Compound; Symmetry; Case; Method; Remark; Result; experiment
BaGaPO; P3m1, #156; -; r²SCAN; -; "average Ba Bader charge 1.51 e; average Ga Bader charge 1.09 e; average P Bader charge -1.21 e; average O Bader charge -1.39 e"; -
BaLaNpO6; P-31c; -; r²SCAN; -; "average Ba Bader charge 1.68 e; average La Bader charge 2.16 e; average Np Bader charge 2.89 e; average O Bader charge -1.12 e"; -
ReO2F3; P21/c, #14; -; r²SCAN+rVV10 and r²SCAN; -; "frequency of the most intense IR-active phonon 1028 cm-1; integrated molar absorption coefficient of the strongest IR band 271 km/mol; total infrared intensity 1556 km/mol; highest polar LO phonon frequency 1080 cm-1"; -
TiMn; Pm-3m, #221; -; revTPSS; -; "largest atomic magnetic moment 1.03 μ_B; Js 0.32 T; absolute value of the spin polarization at EF 72 %; energy of the lowest non-ferromagnetic order relative to the ferromagnetic state 22 meV per magnetic atom"; -
BaSr12Ag6; Im-3, #204; -; r²SCAN; -; ΔHf -0.1 eV per atom; -
TlCaMnCl6; P-3, #147; -; HSE; -; calculated bandgap energy 1.6 eV; -
In5NP2As2; R3m, #160; -2.4% equibiaxial strain in (0001); vdW-DF3-opt1; -; calculated bandgap energy 0.0 eV; -
ZnHfF6; Fm-3m, #225; n-type carriers; HSE06 + spin-orbit coupling; -; "Seebeck coefficient at 900 K and a carrier concentration of 1e+18 cm⁻³ -567 μV K⁻¹; Seebeck coefficient at 900 K and a carrier concentration of 1e+19 cm⁻³ -370 μV K⁻¹; Seebeck coefficient at 900 K and a carrier concentration of 1e+20 cm⁻³ -184 μV K⁻¹"; -
Co2P; Fm-3m, #225; -; r²SCAN; -; mean atomic volume 11 Å3/atom; Co2P (Pnma): volume = 10.92 Å³/atom (diffraction)
SrIrZn; P-6m2, #187; -; vdW-DF; -; mean atomic volume 24 Å3/atom; -
amorphous Si55B36Zr9 oxide; -; -; r²SCAN+rVV10; a learned potential made the glass; "specific heat capacity in the harmonic approximation at 100 K 0.274 kJ/(kg K); specific heat capacity in the harmonic approximation at 150 K 0.411 kJ/(kg K); specific heat capacity in the harmonic approximation at 200 K 0.529 kJ/(kg K); specific heat capacity in the harmonic approximation at 250 K 0.630 kJ/(kg K); specific heat capacity in the harmonic approximation at 300 K 0.716 kJ/(kg K); specific heat capacity in the harmonic approximation at 400 K 0.851 kJ/(kg K)"; -
SnSe2; P21/c, #14; -; HSE06+D3; -; average distance from the Sn site to its 4 nearest neighbors 2.542 Å; -
Mg4PtAg2; R-3m; -; r²SCAN; metallic, and in good metals electrons carry most of the heat; "Pugh ratio (K/G) 2.13; longitudinal acoustic velocity 4.17 km s⁻¹; transverse sound velocity 2.24 km s⁻¹; Debye sound velocity vD 2.50 km s⁻¹; Debye temperature 279 K; κ_min 0.68 W/(m·K)"; -
C14H20CoN10O8; P-1, #2; -; r²SCAN+rVV10; -; mean atomic volume 9 Å3/atom; -
La4CoN; C2/m, #12; -; r²SCAN+rVV10; -; "log-log slope of magnetic moment versus volume -1.22; inverse volume compressibility 33.7 GPa"; -
CsYUSe5; Cmcm, #63; -; r²SCAN+rVV10; -; U-projected spin moment magnitude from a calculation with spin-orbit coupling 1.88 μ_B; -
breyite (CaSiO3); P-1; O vacancy, site 2i at 0.41 0.38 0.41, in the growth that favours it most; r²SCAN with HSE06 band edges; further charges may be stable; ΔHf (EF = E_VBM + Eg/2) 1.31 eV; -
CsSnBO3; P213, #198; -; r²SCAN; -; "Pugh ratio (K/G) 3.56; longitudinal acoustic velocity 2.84 km s⁻¹; transverse sound velocity 1.28 km s⁻¹; Debye sound velocity vD 1.45 km s⁻¹; Debye temperature 156 K; κ_min 0.39 W/(m·K)"; -
Li2Ta4O11 (10-14); R-3c, #167; -; r²SCAN; -; surface IP 5.9 eV; -
LaY5Bi6; C2/m; -2.4% uniaxial strain along [100]; r²SCAN; -; "a-axis lattice constant 7.625 Å; lattice parameter b 13.61 Å; lattice parameter c 7.882 Å; volumetric mass density 7.913 g/cm3; nearest-neighbor distance averaged over all atoms 3.147 Å; shortest bond length from Y to its first coordination sphere 3.107 Å"; -
SnGe3Si; Cm; neutral Ge vacancy (next to 3 Si and 1 Sn), 30-atom cell; r²SCAN; -; D(E) averaged from about 0.4 eV below to about 0.4 eV above EF 0.204 states/eV per atom; -
Cu2ZnSnSe3S; P1; Sn vacancy; r²SCAN with HSE06 band edges; further charges may be stable; "unpaired electron number in the q = +2 state 0.00; unpaired electron number in the q = +1 state 1; unpaired electron number in the q = -2 state 0.00"; -
V4NiZn; P4/mmm, #123; -; r²SCAN; -; calculated bandgap energy 0.0 eV; -
ZrNi2SiGe; I4mm; -; r²SCAN; -; D(E) averaged from about 0.4 eV below to about 0.4 eV above EF 0.595 states/eV per atom; -
BaAuF6; P-1, #2; -; r²SCAN; -; "Vzz(Ba) -9.47 ×10²¹ V/m²; quadrupole asymmetry parameter for barium 0.40; magnitude of e²qQ/h at the Ba site 54.0 MHz; max. NQR freq. (Ba) 27.7 MHz"; -
HfSn(PO4)2; C2/m; -; r²SCAN; -; bulk modulus B 67 GPa; -
Rb3Na2CuF9; P-3m1, #164; -; r²SCAN; -; mean atomic volume 15 Å3/atom; -
LaPdSbO6; P312, #149; -; r²SCAN; -; "second-order elastic constant C11 249 GPa; second-order elastic constant C12 132 GPa; second-order elastic constant C13 105 GPa; second-order elastic constant C33 175 GPa; second-order elastic constant C44 59.4 GPa; second-order elastic constant C15 -19.4 GPa"; -
ZnRuTeO6; P42nm; -; r²SCAN; -; "Te–O nearest-neighbor distance 1.94 Å; Ru–O nearest-neighbor distance 1.97 Å; Zn–O nearest-neighbor distance 2.03 Å"; -
HfTa5C4; C2/m, #12; -; r²SCAN; -; "ratio of absorption cross-section to particle volume for a small sphere suspended in water at wavelengths of 400 to 700 nm 13 μm²/μm³; ratio of absorption cross-section to particle volume for a small sphere suspended in water at wavelengths of 700 to 1350 nm 4.7 μm²/μm³"; -
PdP2O6; Pmna, #53; neutral missing phosphorus atom (VP), P-rich; r²SCAN; -; formation energy before geometry optimization 13.77 eV; -
Mg6Ni2Rh; Immm; -; r²SCAN; -; "position of the reflectivity dip 460 nm; reflectance at the local minimum of the reflection spectrum 49 %"; -